Computed values

wurtzite ZnTe (space group P63mc) / PET-OMAD-S (machine-learned potential) / Voigt–Reuss–Hill shear modulus 23.25 GPa / Hill Young's modulus E_H 60.09 GPa / second-order elastic constant C11 81.64 GPa / second-order elastic constant C12 36.80 GPa / second-order elastic constant C13 25.93 GPa / second-order elastic constant C33 93.84 GPa [measured: ZnTe (F-43m): shear modulus = 23.5 GPa; ZnTe (zincblende, F-43m): Young's modulus = 64 GPa (isotropic polycrystal average)]
ordered Sn0.25Ge0.25Si0.5O2 (space group Cmm2), biaxial ε_∥ = +1.6%, (100) plane / PBEsol / hole conductivity effective mass (directional harmonic mean) 1.412 m_0 / energy relative to the unstrained structure 8.762 meV per atom / direction-averaged in-plane stress σ_ip (positive for tension) 9.481 GPa
CrMnO3 (space group Cc) / r2SCAN+rVV10 / theoretical density 5.27 g/cc / formation energy with respect to competing phases 26 meV per atom / cohesive energy (E_coh) 5.43 eV atom⁻¹
Ca3IrC3N3 (space group P63/m) / r2SCAN / magnetization M 0.00 μB/atom
AgBiPI (space group R3m), (11-20) surface, 6.1 Å film / PBEsol+D3(BJ) (remark: doubtful: it includes the strain energy of another functional's geometry) / surface energy σ 0.70 J m-2
diamond cubic Si (space group Fd-3m), (111) surface, 9.4 Å film, hydrogen-capped / r2SCAN / surface ionisation energy 4.96 eV
WSiGe2 (space group P-4m2) / PBEsol (remark: without LO-TO splitting) / maximum zone-center phonon frequency (no LO-TO splitting) 321 1/cm
hcp Y, spin-restricted / r2SCAN / formation energy 0.04 eV atom⁻¹
lacunar spinel Mo4AlS8 (space group F-43m) / r2SCAN / calculated direct gap E_g^dir 0.43 eV
Mg2ZnO3 (space group I4/mmm), +0.75% biaxial strain in the (001) plane / rigid-ion Morse (force field) / mean atomic volume 9.5 Å³ per atom
GaMg2 (space group P-62m) / r2SCAN, from the optical spectrum / free-carrier plasma energy 5.46 eV
ordered Ge0.25Si0.75 (space group P-4m2), biaxial ε_∥ = +2.4%, (100) plane / GW (G0W0@PBE) (remark: doubtful: the step to a band edge, which was taken from another method's bands, may not hold here) / calculated bandgap energy 0.61 eV
Nb2KO4 (space group Pmm2) / r2SCAN+rVV10 / maximum local magnetic moment 0.10 μ_B / saturation magnetization 0.04 T / modulus of the electron spin polarization P(E_F) 41 % / energy of the lowest non-ferromagnetic order relative to the ferromagnetic state 13 meV per magnetic atom
high-temperature monoclinic BiPO4 / r2SCAN+rVV10 / calculated bandgap energy 4.45 eV [measured: optical gap = 4.2 eV (from a Tauc plot for an indirect gap, at an unstated temperature, by diffuse reflectance, on a powder)]
LiIr (space group R3m) / r2SCAN / ρ_el-ph (T = 300 K, lowest-resistivity direction) 6.58 μΩ-cm / resistivity anisotropy ρ_max/ρ_min 694.85 / phonon-limited resistivity at 77 K from the Ziman formula (r2SCAN) 1.70 μΩ-cm / phonon-limited temperature coefficient of resistivity α (r2SCAN, 300 K) 0.355 % per K / Drude relaxation time at 300 K (r2SCAN) 9.8 fs / intraband plasma energy at the r2SCAN level 7.13 eV
AuLi3O2 (space group Ibam) / r2SCAN / formation energy -1.47 eV atom⁻¹
TiSi2 (space group Pnma) / PBE / magnetization M 0.00 μB/atom
beta-Li3N (space group P63/mmc), +1.5% uniaxial strain parallel to [1-100] / PBEsol / a 3.558 Å / lattice constant c 6.264 Å / theoretical density 1.702 g/cc / avg. NN distance r_NN 2.040 Å / min. N–1NN distance 2.037 Å / distance from nitrogen to the furthest atom in its first coordination sphere 2.367 Å [measured: unstrained Li3N (P6/mmm): density = 1.3 g/cm³; unstrained Li3N (P63/mmc): a = 3.552, c = 6.311 Å (powder, 293 K)]
MgNaSb (space group P4/nmm) / HSEsol / calculated direct gap E_g^dir 1.72 eV / theoretical density 3.46 g/cc / formation energy with respect to competing phases -119 meV per atom
Ni12Mn2P7 (space group P-6) / r2SCAN (remark: the magnetic order is undecided) / maximum local magnetic moment 4.05 μ_B / saturation magnetization 0.31 T / modulus of the electron spin polarization P(E_F) 22 %
Ti2CSn MAX phase, -1% uniaxial strain parallel to [0001] / r2SCAN / mean atomic volume 14.8 Å³ per atom
AlSnO3 (space group P-31m) / an independent-particle absorption spectrum (r2SCAN+rVV10, shifted to G0W0's gap) / Abbe no. 30.9 / spread of the absorption onset energy E_onset between polarisations 0.64 eV / theoretical maximum solar cell efficiency for a film 500 nm thick 0.0 % / absorption coefficient at 230 nm 13.45 per μm / optical birefringence at 230 nm 0.521 / refractive index n (λ = 230 nm) 2.33
CrMgN2 (space group R-3m) / r2SCAN / maximum local magnetic moment 2.00 μ_B / saturation magnetization 0.63 T / modulus of the electron spin polarization P(E_F) 100 % / energy of the lowest non-ferromagnetic order relative to the ferromagnetic state 37 meV per magnetic atom
Be2ScSi2 (space group P-3m1) / r2SCAN / theoretical density 2.64 g/cc / cohesive energy (E_coh) 4.37 eV atom⁻¹ / Fermi-level density of states 0.30 per eV per atom